First-principles data

When cubic Sr₂FeMoO₆ is calculated with r2SCAN, the energy above the ground-state hull is 0.0 meV per atom, the cohesive energy is 5.68 eV/atom, the DOS(EF) is 0.16 per eV per atom, the band-structure Sommerfeld coefficient γ_band is 3.8 mJ/(mol K²) and the D_calc is 5.72 g cm⁻³. Experiment gives Sr2FeMoO6 (I4/mmm) a Sommerfeld coefficient of 11.5 mJ/(mol K²) (roughly, from 0.45 to 3 K, from the heat capacity, on a polycrystal). Experiment gives Sr2FeMoO6 (double perovskite, P4/mmm) a density of 5714 kg/m³. We ran r2SCAN on YMg₆Ag₆ (Immm, orthorhombic) and found that its energy above the ground-state hull is 60 meV per atom, its cohesive energy is 2.60 eV/atom, its DOS(EF) is 0.44 per eV per atom, its band-structure Sommerfeld coefficient γ_band is 13.5 mJ/(mol K²) and its D_calc is 5.67 g cm⁻³. We ran r2SCAN+rVV10 on Ba6Se3SBr2 (C2/m) and found that its energy above the ground-state hull is 4 meV per atom, its cohesive energy is 4.55 eV/atom, its DOS(EF) is 0.33 per eV per atom, its band-structure Sommerfeld coefficient γ_band is 9.4 mJ/(mol K²) and its D_calc is 4.96 g cm⁻³. When Zr₆MnIr₅ (Cmmm, orthorhombic) is calculated with r2SCAN, the energy above the ground-state hull is 117 meV per atom, the cohesive energy is 6.82 eV/atom, the DOS(EF) is 0.74 per eV per atom, the band-structure Sommerfeld coefficient γ_band is 21.0 mJ/(mol K²), the D_calc is 12.14 g cm⁻³ and the spin-orbit-corrected formation energy per atom is -0.731 eV/atom. We ran r2SCAN on WMnNi₁₄ (P4/mmm, tetragonal) and found that its energy above the ground-state hull is 41 meV per atom, its cohesive energy is 4.80 eV/atom, its DOS(EF) is 1.12 per eV per atom, its band-structure Sommerfeld coefficient γ_band is 42.1 mJ/(mol K²), its D_calc is 10.01 g cm⁻³ and its spin-orbit-corrected formation energy per atom is -0.028 eV/atom. When K₃AgMn₂Cl₉ (P3̄m1, trigonal) is calculated with r2SCAN+U+rVV10, the energy above the ground-state hull is 20 meV per atom, the DOS(EF) is 0.13 per eV per atom, the band-structure Sommerfeld coefficient γ_band is 4.7 mJ/(mol K²) and the D_calc is 2.90 g cm⁻³. When Sr₃Pt₈Au (R3m, rhombohedral) is calculated with r2SCAN, the energy above the ground-state hull is 34 meV per atom, the cohesive energy is 5.26 eV/atom, the DOS(EF) is 0.65 per eV per atom, the band-structure Sommerfeld coefficient γ_band is 18.5 mJ/(mol K²), the D_calc is 14.59 g cm⁻³ and the spin-orbit-corrected formation energy per atom is -0.708 eV/atom. When Y2Zn2GeSi (Pmmn) is calculated with r2SCAN, the energy above the ground-state hull is 19 meV per atom, the cohesive energy is 4.02 eV/atom, the DOS(EF) is 0.44 per eV per atom, the band-structure Sommerfeld coefficient γ_band is 6.24 mJ/(mol K²) and the D_calc is 5.70 g cm⁻³. When RhGe2 (C2/m) is calculated with r2SCAN, the energy above the ground-state hull is 67 meV per atom, the cohesive energy is 4.70 eV/atom, the DOS(EF) is 0.27 per eV per atom, the band-structure Sommerfeld coefficient γ_band is 1.92 mJ/(mol K²) and the D_calc is 8.48 g cm⁻³. We ran r2SCAN+rVV10 on Ca₃AuSn₃Bi₂ (P6̄2m, hexagonal) and found that its energy above the ground-state hull is 77 meV per atom, its cohesive energy is 3.49 eV/atom, its DOS(EF) is 0.45 per eV per atom, its band-structure Sommerfeld coefficient γ_band is 9.54 mJ/(mol K²), its D_calc is 7.14 g cm⁻³ and its spin-orbit-corrected formation energy per atom is -0.604 eV/atom. We ran r2SCAN on Y₃Zn₄Ga₄ (Immm, orthorhombic) and found that its energy above the ground-state hull is 35 meV per atom, its cohesive energy is 3.27 eV/atom, its DOS(EF) is 0.44 per eV per atom, its band-structure Sommerfeld coefficient γ_band is 11.4 mJ/(mol K²) and its D_calc is 6.31 g cm⁻³. We ran r2SCAN on Au2SnAs (R-3m) and found that its energy above the ground-state hull is 112 meV per atom, its cohesive energy is 3.22 eV/atom, its DOS(EF) is 0.42 per eV per atom, its band-structure Sommerfeld coefficient γ_band is 3.92 mJ/(mol K²), its D_calc is 11.51 g cm⁻³ and its spin-orbit-corrected formation energy per atom is 0.026 eV/atom. We ran r2SCAN on La₄In₂C (I4₁/amd, tetragonal) and found that its energy above the ground-state hull is 39 meV per atom, its cohesive energy is 4.50 eV/atom, its DOS(EF) is 0.73 per eV per atom, its band-structure Sommerfeld coefficient γ_band is 11.97 mJ/(mol K²) and its D_calc is 6.51 g cm⁻³. When La4BiPSe2 (P2/m) is calculated with r2SCAN+rVV10, the energy above the ground-state hull is 53 meV per atom, the cohesive energy is 5.47 eV/atom, the DOS(EF) is 0.43 per eV per atom, the band-structure Sommerfeld coefficient γ_band is 8.16 mJ/(mol K²), the D_calc is 6.59 g cm⁻³ and the spin-orbit-corrected formation energy per atom is -1.911 eV/atom. We ran r2SCAN on Zr3NiPtAuAl3 (P-6) and found that its energy above the ground-state hull is 6 meV per atom, its cohesive energy is 5.48 eV/atom, its DOS(EF) is 0.43 per eV per atom, its band-structure Sommerfeld coefficient γ_band is 9.09 mJ/(mol K²), its D_calc is 8.54 g cm⁻³ and its spin-orbit-corrected formation energy per atom is -0.874 eV/atom. We ran r2SCAN on Yb₂MnH₆ (Fm3̄m, cubic) and found that its energy above the ground-state hull is 0.0 meV per atom, its cohesive energy is 2.95 eV/atom, its DOS(EF) is 1.04 per eV per atom, its band-structure Sommerfeld coefficient γ_band is 21.96 mJ/(mol K²), its D_calc is 8.30 g cm⁻³ and its spin-orbit-corrected formation energy per atom is -0.600 eV/atom. When MgGaAlGe (Pm) is calculated with r2SCAN, the energy above the ground-state hull is 175 meV per atom, the cohesive energy is 2.97 eV/atom, the DOS(EF) is 0.27 per eV per atom, the band-structure Sommerfeld coefficient γ_band is 2.60 mJ/(mol K²) and the D_calc is 4.35 g cm⁻³. When HfZrMnCu (F4̄3m, cubic) is calculated with r2SCAN, the energy above the ground-state hull is 151 meV per atom, the cohesive energy is 4.81 eV/atom, the DOS(EF) is 0.67 per eV per atom, the band-structure Sommerfeld coefficient γ_band is 6.32 mJ/(mol K²), the D_calc is 9.87 g cm⁻³ and the spin-orbit-corrected formation energy per atom is -0.021 eV/atom. When CaZrAu₂Ga₂ (P6̄m2, hexagonal) is calculated with r2SCAN, the energy above the ground-state hull is 0.0 meV per atom, the cohesive energy is 4.13 eV/atom, the DOS(EF) is 0.23 per eV per atom, the band-structure Sommerfeld coefficient γ_band is 3.24 mJ/(mol K²), the D_calc is 9.08 g cm⁻³ and the spin-orbit-corrected formation energy per atom is -0.774 eV/atom. When VMn2Pd6 (Fmmm) is calculated with r2SCAN, the energy above the ground-state hull is 27 meV per atom, the cohesive energy is 4.35 eV/atom, the DOS(EF) is 0.35 per eV per atom, the band-structure Sommerfeld coefficient γ_band is 7.47 mJ/(mol K²) and the D_calc is 10.03 g cm⁻³. We ran r2SCAN+rVV10 on La₄TcCl₅ (C2/m, monoclinic) and found that its energy above the ground-state hull is 34 meV per atom, its cohesive energy is 4.93 eV/atom, its DOS(EF) is 0.32 per eV per atom, its band-structure Sommerfeld coefficient γ_band is 7.6 mJ/(mol K²) and its D_calc is 4.61 g cm⁻³. We ran r2SCAN on Y3MgIr2PdZn2 (Amm2) and found that its energy above the ground-state hull is 0.0 meV per atom, its cohesive energy is 4.68 eV/atom, its DOS(EF) is 0.63 per eV per atom, its band-structure Sommerfeld coefficient γ_band is 13.41 mJ/(mol K²), its D_calc is 8.60 g cm⁻³ and its spin-orbit-corrected formation energy per atom is -0.732 eV/atom. We ran r2SCAN on ordered Sc₂Se₂.₅S₀.₅ (C2/m, monoclinic) and found that its energy above the ground-state hull is 91 meV per atom, its cohesive energy is 5.09 eV/atom, its DOS(EF) is 0.04 per eV per atom, its band-structure Sommerfeld coefficient γ_band is 0.45 mJ/(mol K²) and its D_calc is 4.23 g cm⁻³. We ran r2SCAN on BaMnFeP2 (I-4m2) and found that its energy above the ground-state hull is 50 meV per atom, its cohesive energy is 4.22 eV/atom, its DOS(EF) is 0.27 per eV per atom, its band-structure Sommerfeld coefficient γ_band is 3.20 mJ/(mol K²) and its D_calc is 5.11 g cm⁻³. When SrTaTeO6 (P-31c) is calculated with r2SCAN, the energy above the ground-state hull is 145 meV per atom, the cohesive energy is 5.57 eV/atom, the DOS(EF) is 0.40 per eV per atom, the band-structure Sommerfeld coefficient γ_band is 8.46 mJ/(mol K²), the D_calc is 6.10 g cm⁻³ and the spin-orbit-corrected formation energy per atom is -2.332 eV/atom. We ran r2SCAN+rVV10 on Sc₅PTe₅ (C2/m, monoclinic) and found that its energy above the ground-state hull is 57 meV per atom, its cohesive energy is 4.84 eV/atom, its DOS(EF) is 0.45 per eV per atom, its band-structure Sommerfeld coefficient γ_band is 11.8 mJ/(mol K²), its D_calc is 5.26 g cm⁻³ and its spin-orbit-corrected formation energy per atom is -1.457 eV/atom. When CsPa₂O₆ (Fd3̄m, cubic) is calculated with r2SCAN, the energy above the ground-state hull is 123 meV per atom, the cohesive energy is 6.60 eV/atom, the DOS(EF) is 0.58 per eV per atom, the band-structure Sommerfeld coefficient γ_band is 12.24 mJ/(mol K²), the D_calc is 6.18 g cm⁻³ and the spin-orbit-corrected formation energy per atom is -3.260 eV/atom. When Y₁₂Ni₆Si (Im3̄, cubic) is calculated with r2SCAN, the energy above the ground-state hull is 29 meV per atom, the cohesive energy is 4.64 eV/atom, the DOS(EF) is 0.90 per eV per atom, the band-structure Sommerfeld coefficient γ_band is 40.3 mJ/(mol K²) and the D_calc is 5.34 g cm⁻³. When Ag₅Zn₂Al₄ (C2/m, monoclinic) is calculated with r2SCAN, the energy above the ground-state hull is 36 meV per atom, the cohesive energy is 2.89 eV/atom, the DOS(EF) is 0.27 per eV per atom, the band-structure Sommerfeld coefficient γ_band is 6.9 mJ/(mol K²) and the D_calc is 7.10 g cm⁻³. When Ag₄Sb (I4/m, tetragonal) is calculated with r2SCAN, the energy above the ground-state hull is 54 meV per atom, the cohesive energy is 2.75 eV/atom, the DOS(EF) is 0.29 per eV per atom, the band-structure Sommerfeld coefficient γ_band is 3.45 mJ/(mol K²), the D_calc is 9.67 g cm⁻³ and the spin-orbit-corrected formation energy per atom is 0.055 eV/atom. We ran r2SCAN+rVV10 on Sn₂Te₂Se (R3̄m, rhombohedral) and found that its energy above the ground-state hull is 13 meV per atom, its cohesive energy is 3.22 eV/atom, its DOS(EF) is 0.40 per eV per atom, its band-structure Sommerfeld coefficient γ_band is 4.75 mJ/(mol K²), its D_calc is 6.37 g cm⁻³ and its spin-orbit-corrected formation energy per atom is -0.292 eV/atom. When Sc₆Fe₅Al₇ (P6₃/mcm, hexagonal) is calculated with r2SCAN, the energy above the ground-state hull is 0.0 meV per atom, the cohesive energy is 4.44 eV/atom, the DOS(EF) is 0.63 per eV per atom, the band-structure Sommerfeld coefficient γ_band is 26.6 mJ/(mol K²) and the D_calc is 4.12 g cm⁻³.